First-principles data

GGA-PBEsol run on orthorhombic InAl2P3 in Imm2 finished: theoretical minimum direct band gap = 1.547 eV
Boltzmann equation in PET-MAD, on a structure that the potential relaxed and DFT didn't run on M-yttrium niobate, temperature: 300 finished: isotropic average of the lattice thermal conductivity κ_l at 300 K from MLP-based BTE calculations = 4.74 W m-1 K-1, lattice thermal conductivity (LTC) along the highest-LTC direction, MLFF-based BTE, 300 K = 5.30 W m-1 K-1, lattice thermal conductivity along the least conductive direction at 300 K (BTE, machine-learned potential) = 3.76 W m-1 K-1, ratio of largest to smallest principal lattice thermal conductivity at 300 K from the phonon Boltzmann equation with a machine-learnt potential = 1.41, κ_L,avg (300 K, isotopically pure, BTE, MLIP) = 4.75 W m-1 K-1, mean frequency-normalised phonon linewidth at 300 K from MLIP-based Boltzmann transport = 2.5 %
a calculation of effective masses (r²SCAN on HSE06's structure, without spin-orbit coupling) run on monoclinic CuGa2Si2As5 in C2 finished: minimum eigenvalue of the hole effective-mass tensor = 0.37 m_0, hole effective mass in the heaviest direction = 0.50 m_0, energy separation to the next band at the valence band maximum = 0.01 eV, minimum CB to CB+1 separation ΔE_min around the CBM = 0.13 eV, smallest energy separation to the next band among states near the valence band maximum = 0.00 eV, abs(E_c↑ − E_c↓) = 0.00 eV
r²SCAN run on monoclinic MgGa2Ge2O8 in P21/c finished: high-frequency dielectric constant ε_∞ (r2SCAN) = 3.04
r²SCAN run on tetragonal LiMnO2 (lithium manganese(III) oxide) in I41/amd finished: ρ = 4.48 g/cm^3, formation energy with respect to competing phases = -19 meV atom⁻¹, cohesive energy of the solid = 4.81 eV atom⁻¹, DOS at E_F = 0.14 per eV per atom; vs measured: LiMnO2 (orthorhombic, Pmmn): density 4.2 g/cm³
r²SCAN run on CsOCN in P4mm finished: net magnetic moment μ = 0.00 μ_B/atom
r²SCAN, from the optical spectrum run on tetragonal MgHgPb in I4mm finished: free-carrier plasma frequency ω_p = 6.37 eV
PET-OMAD, quasi-harmonic to first order, on a structure that the potential relaxed and DFT didn't run on LiCu2Zn2Al in P-3m1 finished: average linear thermal expansion coefficient at 300 K (machine-learning potential) = 22.8 10⁻⁶/K, axial thermal expansivity along a at T = 300 K using a machine-learned force field = 21.4 10⁻⁶/K, coefficient of thermal expansion in the b direction at 300 K calculated with a machine learning interatomic potential = 21.4 10⁻⁶/K, linear thermal expansion coefficient α_c at 300 K calculated with a machine learning interatomic potential = 25.5 10⁻⁶/K
r²SCAN+D3(BJ) run on As in Cmce, sheet, 3 layers finished: energy of cleavage = 0.49 J/m2
r²SCAN run on tetragonal CaTl5PbH in P4/nmm finished: net magnetic moment μ = 0.00 μ_B/atom
r²SCANh run on cubic PbTiO3 in Pm-3m finished: theoretical E_g (direct) = 2.60 eV, theoretical E_gap with SO coupling = 2.56 eV, ρ = 8.34 g/cm^3, formation energy with respect to competing phases = 32 meV atom⁻¹; vs measured: PbTiO3 (macedonite, tetragonal, P4mm): density 7.82 g/cm³ (natural mineral)
isotropic Eliashberg theory in PBEsol run on cubic ZrTaTc2 in Fm-3m finished: superconducting transition temperature from isotropic Eliashberg theory = 0.7 K
r²SCAN run on tetragonal ScIn8 in I4/mmm finished: theoretical energy band gap = 0.00 eV
r²SCAN run on Na4CuMn5O10 in C2/m finished: theoretical energy band gap = 1.20 eV
r²SCAN+rVV10 run on orthorhombic Na2MgSe2 in Pbcn finished: formation enthalpy = -1.33 eV atom⁻¹
r²SCAN+D3 run on triclinic H6P3O5Cl3 in P1 finished: theoretical energy band gap = 5.18 eV
GGA-PBE run on rhombohedral PdZrF6 in R-3 finished: volume = 18.0 Å³ per atom
HSE06 run on orthorhombic LiScTiO4 in Pmc21 finished: theoretical energy band gap = 4.60 eV
GGA-PBE run on rocksalt hafnium nitride in Fm-3m, at p = 6 GPa finished: volume = 11.6 Å³ per atom; vs measured: HfN (Fm-3m) at ambient pressure: volume 11.53 Å³/atom (diffraction)
PET-OMat-S (machine-learned potential) run on rhombohedral WMoC in R3m finished: elastic stiffness coefficient c44 = 84.68 GPa, ν (Hill average) = 0.328, longitudinal sound speed in the polycrystalline material = 5.746 km/s, v_t (polycrystal) = 2.904 km/s, θ_D from elastic constants = 417.8 K
GGA-PBE run on tetragonal TiSiSb in P4/nmm finished: formation enthalpy = -0.47 eV atom⁻¹
GGA-PBE run on tetragonal InPS4 in I-4 finished: theoretical E_g (direct) = 2.44 eV; vs measured: band gap 3.44 eV
r²SCAN, from the optical spectrum run on orthorhombic Li3Au3GeSb2 in Imm2 finished: free-carrier plasma frequency ω_p = 5.59 eV
PBE+rVV10L run on sudburyite (palladium antimonide) finished: volume = 20.8 Å³ per atom; vs measured: volume 20.10 Å³/atom (diffraction)
r²SCAN run on hexagonal RhPd in P63/mmc, spin-unpolarized finished: elastic shear modulus = 91 GPa, E-modulus = 242 GPa
r²SCAN+U run on Na2CdO2 in C2/c finished: net magnetic moment μ = 0.00 μ_B/atom
r²SCAN run on orthorhombic LiAu2 in Immm finished: net magnetic moment μ = 0.00 μ_B/atom
r²SCAN+rVV10 run on monoclinic SO3 (sulphur trioxide) in P21/c (remark: without LO-TO splitting) finished: highest optical phonon frequency at Γ = 1523 cm-1
r²SCAN+U run on VF3 in R-3c finished: ρ = 3.56 g/cm^3; vs measured: density 3.46 g/cm³ (rhombohedral, X-ray)
GGA-PBE run on alpha-MoB2 in P6/mmm, at 20 GPa finished: lowest optical phonon frequency at Γ (imaginary shown as negative) = 327.0 cm-1
r²SCAN run on LiMn5Au3 in Amm2 finished: net magnetic moment μ = 0.00 μ_B/atom
r²SCAN run on Ba2Ca(BO3)2 in R-3m finished: net magnetic moment μ = 0.00 μ_B/atom